{"formula": "NaH2AsO4·H2O", "sg": "P212121", "experiment": "NaAsH4O5 (P21/m): volume 10.66 Å³/atom (diffraction)", "xc": "r2SCAN", "average volume per atom [Å³ per atom]": 10.1}
{"formula": "CsAlO₂", "sg": "I4₁/amd, #141", "experiment": "CsAlO2 (Fd-3m): volume 16.60 Å³/atom (diffraction)", "xc": "revTPSS", "average volume per atom [Å³ per atom]": 16.9}
{"formula": "Sc₃CoSn₃Ge₂", "sg": "P6̄2m, #189", "xc": "HSE06", "average volume per atom [Å³ per atom]": 19.5}
{"formula": "MgRh₆Ga₅", "sg": "Immm, #71", "xc": "r2SCAN", "average volume per atom [Å³ per atom]": 13.6}
{"formula": "Sr₃Ca₃Ru₄O₁₄", "sg": "P1, #1", "xc": "r2SCAN", "average volume per atom [Å³ per atom]": 12.6}
{"formula": "Pb₂CdO₂Br₂", "sg": "C2/m, #12", "xc": "r²SCAN+rVV10", "average volume per atom [Å³ per atom]": 22.9}
{"formula": "CaMn₂NP", "sg": "Cmcm, #63", "xc": "r2SCAN", "remark": "doubtful", "average volume per atom [Å³ per atom]": 13.7}
{"formula": "rhombohedral perovskite LaAlO₃", "experiment": "volume 10.85 Å³/atom (diffraction)", "xc": "PBEsol", "average volume per atom [Å³ per atom]": 10.8}